First-principles data

## SnB2O3Br2 in P31m
DFT-HSE06 results
calculated lowest direct bandgap: 1.577 eV

## CuAg3C4N4S4 in P1
DFT-HSE06 results
calculated lowest direct bandgap: 3.771 eV

## AgHgAsS3 in Cc, for T = 300 K
DFT-r2SCAN results
lattice thermal conductivity along the a axis: 0.39 W/m·K
b-direction phonon thermal conductivity k_ph: 0.37 W/m·K
lattice thermal conductivity κ_l in the c direction: 0.34 W/m·K

## ScI3 in R-3
r2SCAN+rVV10 results
hull distance: 0.0 meV atom⁻¹
cohesive energy (E_coh): 3.58 eV per atom
density: 4.66 g/cm3
spin-orbit-corrected formation energy per atom: -1.419 eV per atom
expt.: cohesive energy 3.23 eV per atom (heats of formation), density 4.65 g/cm³, formation enthalpy -531.7 kJ/mol (298 K)

## MnPt3Ni4 in P4/mmm, -0.5% isotropic strain within the (001) plane
DFT (LDA) results
remark: not the ground state; doubtful
volume: 12 A^3/atom

## CaMg2P2 in P-3m1
DFT-r2SCAN results
remark: without LO-TO splitting
maximum zone-center phonon frequency (no LO-TO splitting): 329 cm⁻¹

## GeTaS2 in P63/mmc
DFT-r2SCAN results
real part of the dielectric function at 633 nm: 9.2
imaginary part of the dielectric constant at a wavelength of 633 nm: 13

## Ta2O5 in Pbam, holes
HSE06+SOC results
remark: The holes are so heavy that they may hop rather than move in bands, which the calculation assumes
(S²σ/τ)_max at T = 300 K: 9.2 ×10¹⁰ W/(m K² s)
(S²σ/τ)_max at T = 600 K: 17 ×10¹⁰ W/(m K² s)
(S²σ/τ)_max at T = 900 K: 21 ×10¹⁰ W/(m K² s)

## RbLi2BiBrCl5 in P1
DFT-r2SCAN results
one-third of the trace of the high-frequency dielectric tensor: 2.790
static refractive index n(0) averaged over directions: 1.670

## C12H32S2Si4 in P-1
r2SCAN+SOC results
SOC-corrected r2SCAN band gap: 4.12 eV

## Ba2AgTaO5 in Cmcm
DFT-r2SCAN results
density: 6.85 g/cm3
decomposition energy ΔE_d (compound minus competing phases): 38 meV atom⁻¹
cohesive energy (E_coh): 5.93 eV per atom

## ScB2C2 in Pbam
DFT-r2SCAN results
mean atomic volume V_at (T = 300 K): 9.34 A^3/atom
mass density at 300 K: 3.22 g/cm3
static bulk modulus B_0: 174 GPa
volumetric elastic modulus at 0 K: 169 GPa
expt.: density 3.35 g/cm³ (from unit cell)

## NiPdSi2 in Pmc21
DFT-r2SCAN results
C11: 202 GPa
C12: 150 GPa
C13: 151 GPa
C22: 259 GPa
C23: 107 GPa
C33: 278 GPa

## Pt2Si on ZnO(000-1)
DFT-r2SCAN results
interfacial energy γ: 0.29 J/m²

## Pd4Pt5 in Immm
DFT-r2SCAN results
spin polarization P at the Fermi energy: -20 %

## La2AgPt5Al4 in Cmmm
DFT-PBEsol results
formation energy: -0.9 eV per atom

## CsTl3Se2 in C2/m, (100) surface plane
DFT-r2SCAN results
surface energy σ: 0.1 J/m²

## K2Mg2Si2O7 in P-31m
DFT-r2SCAN results
average frequency weighted by the K partial VDOS: 173 cm⁻¹
average frequency weighted by the Mg partial VDOS: 313 cm⁻¹
average frequency weighted by the Si partial VDOS: 581 cm⁻¹
average frequency weighted by the O partial VDOS: 486 cm⁻¹

## NaTl3Mn2Br9 in P-3m1
r2SCAN+U+rVV10 results
Tl 6s orbital occupancy per atom: 2.0
normalized first moment of the occupied Tl 6s projected density of states about E_F: -4.03 eV
Tl 6p orbital occupancy per atom: 0.7
Mn 3d orbital occupancy per atom: 5.2
normalized first moment of the occupied Mn 3d projected density of states about E_F: -3.94 eV
Br 4p orbital occupancy per atom: 5.5

## BaMg2(BO3)2 in P-1, (001) surface plane, terminated by a half layer of Ba over O, from the bulk band edges
DFT-HSE06 results
valence band maximum below the vacuum level: 5.1 eV

## sodium (110)/copper zinc germanium sulfide (110) interface
r2SCAN+rVV10 results
remark: this method failed a lab check: work of separation
work of separation W_sep: 1.69 J/m²

## Sr2Au in Pnnm
DFT-r2SCAN results
CIE L*: 85
CIELAB a*: 1
CIELAB yellow-blue coordinate b*: -4
C* (CIELAB color): 4

## SrNiGe2 in R-3m, neutral V(Sr) center, pure-element reservoirs, 32-atom supercell
DFT-HSE06 results
remark: doubtful: it includes the strain energy of another functional's geometry
energy of formation: 2.8 eV

## FeCoNi2 in P4/mmm, -2% biaxial strain in the (001) plane
DFT-PBEsol results
softest optical mode frequency at q = 0 (negative if unstable): 197.7 cm⁻¹

## a-SiTe (atomic ratio Si:Te = 23:77)
DFT-r2SCAN results
remark: a learned potential made the glass
ε_s: 16.881

## Ru6ZnSi in P4/mmm
PET-OMat-S (machine-learned potential) results
softest optical mode frequency at q = 0 (negative if unstable): 91.44 cm⁻¹

## BaCu2Se2 in P-3m1
DFT-PBEsol results
volume: 22 A^3/atom
expt.: BaCu2Se2 (Pnma): volume 21.78 Å³/atom (diffraction)

## Ag6Al in C2/m
DFT (LDA) results
near-Fermi-level density of states (DOS, window half-width ≈ 0.2 eV): 0.285 states/eV per atom

## Bi3Se2S2 in C2/m, (100) surface
r2SCAN+rVV10 results
surface energy σ: 0.3 J/m²

## CuCoPdO4 in Imma
r2SCAN+U results
formation energy: -0.9 eV per atom

## silicon monoselenide (SiSe) in Cmc21
DFT-r2SCAN results
high-frequency dielectric constant ε_∞ (r2SCAN): 7.65

## RbCu3S2 in C2/m
DFT-r2SCAN results
dE_g/dP: 40.3 meV/GPa
calculated hydrostatic deformation potential of the gap (dE_g/dlnV): -1.94 eV
calculated volume deformation potential of the minimum direct band gap: -1.46 eV
modulus of hydrostatic compression: 48.1 GPa